Simulation summary

YCo2P2 in Fmmm, orthorhombic by DFT-PBEsol → volume 13.4 Å³ per atom
La2GeCl2 in P-3m1 by DFT-r2SCAN → formation energy -1.99 eV per atom
chalcopyrite AgGaS2, bands: hse06, direction: fastest, kelvin: 300, field: 100, length: 50 by ensemble Monte Carlo (on r2SCAN's valleys corrected by HSE06) → maximum drift velocity of electrons 1.93 10⁷ cm/s, field at which electrons reach 90% of their maximum velocity 40 kV/cm, mean velocity of electrons over their first 50 nm at 100 kV/cm 2.57 10⁷ cm/s, electron mobility along the field by Monte Carlo 640 cm²/(V s)
Ru/InAlP2(001) metal-semiconductor junction by r2SCAN with HSE06 band edges (remark: this method failed a lab check: a barrier's change between two contacts on one III–V crystal; this method failed a lab check: a barrier's change between two nitrides or other such compounds on Si or Ge) → electron barrier 1.29 eV, hole barrier 0.94 eV
Mn2Ni9Sb in P4/mmm, tetragonal by DFT-r2SCAN → sizes of spin moments (with spin-orbit coupling, Mn) 3.56 μB, net spin moment (with spin-orbit coupling) 11.99 μB per formula unit
Pb4(BO3)2(SO4) in P21/c, monoclinic by DFT-r2SCAN → energy above hull 2 meV/atom, cohesive energy 5.04 eV/atom, density 6.91 g/cm³, formation energy with spin-orbit coupling -1.729 eV/atom [observed: density = 7 g/cm³ (monoclinic, X-ray density)]
Ge3HfO8 in Cmmm, orthorhombic by DFT-r2SCAN → lowest optical phonon at the zone centre (negative if imaginary) 84.91 cm⁻¹, mean lattice thermal conductivity at 300 K 15.06 W/(m K), mean lattice thermal conductivity at 300 K with a single isotope of each element 15.32 W/(m K)
Fm-3m La(111) on R-3m LaCuO2(01-12) by r2SCAN+rVV10 with HSE06 band edges (remark: this method failed a lab check: a barrier's change between two metals on one substrate) → electron barrier 1.01 eV, hole barrier 2.80 eV
R3m GeTe(11-20) covered by P42/mnm IrO2(101) by r2SCAN+rVV10 with HSE06 band edges (remark: this method failed a lab check: a barrier's change between two metals on one substrate) → electron barrier 0.41 eV
BiSbS3 in Pnma, orthorhombic by r2SCAN+rVV10 → isochoric specific heat at 298 K 0.275 J/(g K)
Ca(OH)2 in P-3m1 by r2SCAN+rVV10 → volume 10.5 Å³ per atom [observed: volume = 10.96 Å³/atom (diffraction)]
La3Zn2Ge in Cmmm, orthorhombic by DFT-PBEsol → lowest optical phonon at the zone centre (negative if imaginary) 26.57 cm⁻¹, electron-phonon coupling constant λ 0.952, electrons' mean free path at 300 K 2.069 nm
KNaSb2O6 in R-3, rhombohedral by DFT-r2SCAN → shear modulus 45 GPa, Young's modulus 116 GPa
TaWB in P4/mbm by DFT-HSE06 → volume 12.9 Å³ per atom
Sc3As2Te in P63/mmc, hexagonal by DFT-r2SCAN → resistivity at 300 K 21.0 μΩ cm
Mg2MoO4 in P4122 by r2SCAN+U → rms displacement along one axis at 0 K (Mg) 0.049 Å, rms displacement along one axis at 0 K (Mo) 0.032 Å, rms displacement along one axis at 0 K (O) 0.053 Å
Fr2NaYbCl6 in Fm-3m, cubic by r2SCAN+rVV10 → electron density of states mass 15 m_e, effective density of conduction states at 300 K 1.5e+21 per cm³, hole mass 4.6 m_e, hole density of states mass 7.1 m_e, effective density of valence states at 300 K 4.8e+20 per cm³, distance to the next valence band of its spin 0.00 eV
amorphous Hf33.33O66.67, C on the O site by DFT-HSE06 (remark: this method missed its lab check; a learned potential made the glass) → standard deviation over sites of the vertical level above valence band (charge +1 to +2) 0.41 eV, standard deviation over sites of the vertical level above valence band (charge +1 to 0) 0.38 eV, standard deviation over sites of the vertical level above valence band (charge 0 to +1) 0.44 eV, standard deviation over sites of the vertical level above valence band (charge -1 to 0) 0.13 eV, standard deviation over sites of the vertical level above valence band (charge -1 to -2) 0.30 eV, standard deviation over sites of the vertical level above valence band (charge -2 to -1) 0.38 eV
FeCl2·2H2O in C2/m, monoclinic, (110) facet, terminated by H over ClO by r2SCAN+U+rVV10 → moment within spheres of topmost atoms (Fe) 3.44 μB
ordered Mo3Ge0.5Si0.5 in Pm-3, cubic by DFT-r2SCAN → unscreened plasma energy of free electrons 5.80 eV, lowest plasmon 22.47 eV, sunlight absorbed by an opaque piece 38 %, daylight through a 10 nm film 13 %, mean interband ε2 from 800 to 2500 nm 38
YPt2Sn in Fm-3m, cubic by r2SCAN-L → volume 19.8 Å³ per atom
LiNi2O4 in Imma, orthorhombic by DFT-HSE06 → theoretical band gap 1.84 eV
CaY2Cu3 in P4/mmm, tetragonal by DFT-r2SCAN → mean Bader basin volume (Ca) 15.2 Å³, mean Bader basin volume (Y) 16.6 Å³, mean Bader basin volume (Cu) 26.4 Å³
SrTa2O6 in P-31m, trigonal by HSE06+BSE → binding energy of the lowest direct exciton 1.124 eV, energy of the lowest bright exciton 4.955 eV, refractive index at 589 nm with excitons 2.099
Sr2Ir4SnSb3 in P-4m2, tetragonal by DFT-r2SCAN → bulk modulus 123 GPa
Ba2ZnBiSb in Cmc21, orthorhombic, positive charge carriers (holes) by r2SCAN + spin-orbit coupling (remark: The undoped crystal's own electrons and holes change the coefficient by 10 μV/K or more up to 10¹⁸ per cm³ at 300 K, up to 10¹⁹ at 600 K and up to 10¹⁹ at 900 K, and the second set's often at heavier doping and lower temperature too. Those values, of which some even have their sign reversed, hang on the gap, and on giving electrons and holes the same relaxation time. r2SCAN usually makes a gap too narrow. HSE06 gives these bands a gap of 0.25 eV) → highest power factor over relaxation time (with a coefficient of at least 100 microvolt per K, 300 K) 2.7 ×10¹⁰ W/(m K² s)
TiV2Se4 in C2/m, monoclinic by DFT-r2SCAN → bulk over shear modulus 1.62, longitudinal sound speed 4.86 km/s, transverse sound speed 2.82 km/s, mean sound speed 3.13 km/s, Debye temperature 345 K, minimum lattice thermal conductivity 0.80 W/(m K)
amorphous Al25Hf12.5O62.5, In on the Al site by DFT-HSE06 (remark: this method missed its lab check; a learned potential made the glass; only 2 of 6 sites gave a value) → standard deviation over sites of the vertical level above valence band (charge +1 to 0) 0.56 eV, standard deviation over sites of the vertical level above valence band (charge 0 to +1) 0.36 eV
ThIr3B2 in P6/mmm, hexagonal by DFT-r2SCAN → mean phonon frequency (Th) 90 cm-1, mean phonon frequency (Ir) 122 cm-1, mean phonon frequency (B) 438 cm-1
Zn2SnSiN4 in Pmn21, orthorhombic by DFT-r2SCAN → mean on site force constant (Zn) 163 N/m, mean on site force constant (Sn) 365 N/m, mean on site force constant (Si) 515 N/m, mean on site force constant (N) 309 N/m
NaGdCl4 in P-1, triclinic by r2SCAN+rVV10 → formation energy -2.50 eV per atom
Y6Al3O2 in I4/mmm by DFT (LDA) (remark: doubtful: it includes the strain energy of another functional's geometry) → formation energy -1.36 eV per atom